Calculated properties

LiHF2 (R-3m) by DFT-r2SCAN → calculated band gap 9.16 eV
LaTc2BeSi2 (P4/mmm) by a learned potential, quasi-harmonic to first order, on a structure that the potential relaxed and DFT didn't → MLIP-predicted CLTE at T = 300 K, averaged over the three axes 7.4 ppm/°C, linear thermal expansivity α averaged over 300–1000 K with a machine-learned force field 8.1 ppm/°C, average Grüneisen parameter at 300 K from a machine-learning potential 1.43, thermal pressure coefficient αK_T at 300 K (MLIP) 3.02 MPa/K, linear thermal expansion coefficient along the a axis at 300 K from a machine-learning potential 5.6 ppm/°C, b-axis CTE at 300 K (ML potential) 5.6 ppm/°C
IrCu (P4/mmm) by DFT-PBEsol → lowest q = 0 optical phonon frequency ν_opt (minus sign if imaginary) 175.4 cm^-1, phonon contribution to the basal-plane electrical resistivity at 300 K 13.56 μΩ-cm, c-axis resistivity due to electron-phonon scattering at 300 K 17.42 μΩ-cm, electron-phonon coupling parameter 0.619, electronic mean free path at T = 300 K 3.587 nm
Y2ZnCu (No. 225) by PET-OMAD-S (machine-learned potential) → transverse acoustic velocity vT in polycrystalline form 2.284 km/s, ΘD (elastic) 275.1 K
Na2FeScO4 (No. 10) by DFT-HSE06 → spin-alignment-induced bandgap narrowing in HSE06 0.09 eV, FM-state bandgap (HSE06) 3.14 eV
HfN (No. 194), at the lattice parameters of NbN by DFT-PBEsol → ρ × λ parallel to the c axis 5.103 10⁻¹⁶ Ω m²
ordered Sc0.5Al0.5N (No. 156) by DFT (LDA) (remark: doubtful) → conduction-band effective mass 0.80 m_e
Y2O3 (No. 167) by DFT-HSE06 → calculated smallest valence-to-conduction band separation at the same k-point 6.16 eV; vs experimental value: Y2O3 (Ia-3): optical gap 5.61 eV (polycrystal, Tauc analysis of the UV absorption edge)
SnS–30% SnSe solid solution with 10^18.4 cm⁻³ Na doping, grown at 300 °C (anion share 1) by HSE (33% exact exchange) defect energies in mass action → log₁₀ of the free-hole density nh in cm⁻³ 18.43, supersaturation Δμ -0.121 eV
KVO2 (No. 122) by DFT-PBEsol → mass density 3.33 g/cm³, DOS(EF) 0.28 per eV per atom
PtAl3 (No. 187) by DFT (LDA) (remark: doubtful) → D(E) averaged from about 0.2 eV below to about 0.2 eV above EF 0.344 states/eV per atom
HfNbSi (No. 62) by DFT-PBEsol → volume 17.3 Å3/atom
ordered PNBr2.5Cl0.5 (No. 2) by r2SCAN+D4 → volume 27.4 Å3/atom
LiB3O5 (No. 19) by DFT-r2SCAN → mass density 2.99 g/cm³, energy above the lowest-energy combination of other phases 51 meV/atom, cohesion energy 6.35 eV/atom; vs experimental value: LiB3O5 (orthorhombic, Pna21): density 2.475 g/cm³ (single crystal)
AsHBrCl7 (P-1) by r2SCAN+rVV10 → mass density 2.42 g/cm³, cohesion energy 2.11 eV/atom
Zr2PbC MAX phase by DFT-PBEsol → temperature coefficient of the phonon-limited resistivity at 300 K 0.38 % per K